Calculated properties

Q: What does HSE06 + SOC give for Al$_4$GaSb$_5$ (space group No. 44)?
A: The undoped conductivity over relaxation time (900 K) is 0.0019 ×10¹⁸ per Ω m s.

Q: What does r2SCAN give for a substitutional Ta impurity at the Ti site (14-fold site) in Ga$_2$Ti$_6$C (space group No. 189) (1 of 18 replaced)?
A: The substitution energy is 0.30 eV.

Task: estimate the PET-MAD-S 1.6 (machine-learned potential) result for Cr$_6$N (space group No. 162) (lattice parameters set to Cr$_6$O values).
Answer: lowest optical phonon at the zone centre (negative if imaginary) 45.80 cm⁻¹

Task: estimate the an estimate of Ce³⁺'s light (PBEsol ΔSCF and a learned potential's force constants, scaled to measurement) result for YAlO3 (space group Pnma).
Answer: estimated energy of Ce³⁺'s 5d-4f emission 3.94 eV

Q: What does HSE06 give for Ir$_2$Zr$_2$Ca (space group No. 139) ((001) plane strained biaxially by -1.5%)?
A: The lowest optical phonon at the zone centre (negative if imaginary) is 103.2 cm⁻¹.

Q: What does MS-B86bl give for Zr$_2$Nb$_3$Sc (space group No. 189) (lattice parameters set to ScHf$_3$Zr$_2$ values)?
A: The density of states within about 0.2 eV of the Fermi level is 1.311 states/eV per atom.

Task: estimate the r2SCAN result for ZnBeSi$_2$P$_4$ (space group No. 82).
Answer: hole mass (in the ab plane) 0.46 m_e and hole mass (along c) 0.45 m_e

Q: What does r2SCAN + SOC give for holes in GeSi7O16 (space group P3121) (remark: The holes are so heavy that they may hop rather than move in bands, which the calculation assumes)?
A: The Seebeck coefficient at 600 K (doping 1e+18 per cm³) is 848 μV/K, the Seebeck coefficient at 600 K (doping 1e+19 per cm³) is 650 μV/K, the Seebeck coefficient at 600 K (doping 1e+20 per cm³) is 452 μV/K and the Seebeck coefficient at 600 K (doping 1e+21 per cm³) is 258 μV/K.

Task: estimate the r2SCAN result for W3MoSe8 (space group P-6m2).
Answer: band edge's slope at 300 K (conduction edge at a fixed lattice) -0.20 meV/K, band edge's zero point shift (conduction edge at a fixed lattice) -27 meV and band edge's shift at 300 K (conduction edge at a fixed lattice) -67 meV

Q: What does r2SCAN with HSE06 band edges give for H at an interstitial site in Rh2O3(II)-type gallium sesquioxide (at the allowed chemical potentials that minimize its formation energy)?
A: The formation energy with Fermi level at valence band top (charge +1) is -1.42 eV and the formation energy with Fermi level at valence band top (charge 0) is 2.86 eV.

Task: estimate the r2SCAN result for the Ir–Mg antisite pair in IrMg$_3$O$_6$ (space group No. 148) (charge: 0).
Answer: energy to exchange two nearby atoms 3.71 eV

Task: estimate the r2SCAN+rVV10 result for AgSbSe (space group No. 62).
Answer: electron mass (along b) 0.20 m_e, electron mass (along c) 0.42 m_e and electron mass (along a) 1.0 m_e

Task: estimate the r2SCAN+rVV10 result for RhY$_4$Te$_2$S (space group No. 10).
Answer: unscreened plasma energy of free electrons 2.76 eV, least unscreened plasma energy over polarisations 2.35 eV, lowest plasmon 15.14 eV, sunlight absorbed by an opaque piece 61 %, daylight through a 10 nm film 46 % and width of hyperbolic range 0.00 eV

Task: estimate the r2SCAN result for PtIr$_2$Ti (space group No. 123).
Answer: formation energy -0.84 eV/atom

Q: What does r2SCAN+rVV10 give for C$_7$H$_{12}$CuN$_5$S$_3$ (space group No. 11)?
A: The field gradient Vzz (Cu) is 11.0 ×10²¹ V/m², the field gradient's asymmetry (Cu) is 0.22, the quadrupole coupling size (Cu) is 58.4 MHz and the highest NQR line (Cu) is 29.4 MHz.

Q: What does r2SCAN give for GaPd$_2$U(100) surface (space group No. 62) (U termination above Ga)?
A: The work function is 2.81 eV.

Task: estimate the r2SCAN+rVV10 result for Ni(111) on GeO2(110) (rutile structure) (remark: this method failed a lab check: a work of adhesion's change between two substrates).
Answer: work of separation 1.58 J/m², work of adhesion (at most twice the metal's surface energy) 1.58 J/m² and contact angle 111 degrees

Task: estimate the r2SCAN result for WV$_2$Ge$_6$ (space group No. 21).
Answer: bulk modulus 150 GPa

Q: What does r2SCAN give for CaP$_3$ (calcium triphosphide) (space group No. 2)?
A: The mean on site force constant (Ca) is 72 N/m and the mean on site force constant (P) is 175 N/m.

Q: What does r2SCAN give for GaIn$_2$Ba$_8$ (space group No. 12)?
A: The resistivity times mean free path along worst axis is 90.4 ×10⁻¹⁶ Ω m² and the spin polarisation of current is 84 %.

Task: estimate the HSE06 + SOC result for AlSr$_2$SiP (space group No. 11).
Answer: undoped carriers of each sign (600 K) 5.8e+16 per cm³ and undoped carriers of each sign (900 K) 1.3e+18 per cm³

Q: What does DD-PBE0 give for HfCdAu$_2$Se$_2$Te$_2$ (space group No. 42)?
A: The calculated smallest direct gap is 1.186 eV.

Q: What does r2SCAN+rVV10 with HSE06 band edges give for a substitutional Fe impurity at the La site in AgLaSrSe$_2$S (space group No. 63)?
A: The unpaired electrons (charge +1) is 4, the unpaired electrons (charge 0) is 5, the unpaired electrons (charge -1) is 4 and the unpaired electrons (charge -2) is 3.

Task: estimate the revTPSS result for NbMo$_2$VO$_8$ (space group No. 10).
Answer: density of states within about 0.4 eV of the Fermi level 0.571 states/eV per atom

Task: estimate the r2SCAN+rVV10 result for GaLaBa$_2$S$_5$ (space group No. 36).
Answer: nearest neighbours (Ga–S) 2.21 Å, nearest neighbours (La–S) 2.76 Å and nearest neighbours (Ba–S) 3.12 Å

Task: estimate the PBEsol result for Cr$_3$Cu$_2$SbSe$_8$ (space group No. 166).
Answer: density of states within about 0.4 eV of the Fermi level 0.385 states/eV per atom, spin polarisation near the Fermi level 39.06 % and largest spin moment on one atom 2.717 μB

Task: estimate the r2SCAN result for Al$_2$Ga$_2$AsSb$_3$ (space group No. 156).
Answer: lowest optical phonon at the zone centre (negative if imaginary) 41.83 cm⁻¹

Q: What does r2SCAN give for PdYP (space group No. 194)?
A: The permittivity at 633 nm (ε1) is 6.8 and the permittivity at 633 nm (ε2) is 16.

Task: estimate the r2SCAN+rVV10 result for C$_{14}$H$_{14}$Mn$_2$NO$_8$P (space group No. 2).
Answer: nearest neighbours (H–C) 1.09 Å, nearest neighbours (C–O) 1.15 Å, nearest neighbours (N–C) 1.50 Å, nearest neighbours (N–P) 1.62 Å and nearest neighbours (Mn–C) 1.77 Å

Q: What does r2SCAN+rVV10 give for V$_2$CTe$_2$ (space group No. 166)?
A: The resistivity times mean free path along worst axis is 359 ×10⁻¹⁶ Ω m².

Q: What does r2SCAN+rVV10 give for Rb$_2$GeCl$_5$F (space group No. 107)?
A: The volume is 25.4 Å³/atom.

Q: What does BEEF-vdW give for V substituting for Zn (site 2 of 4) in Cd3HgZn4Te8 (space group R3m) (1 in 12) (remark: doubtful: it includes the strain energy of another functional's geometry)?
A: The substitution energy is 1.29 eV.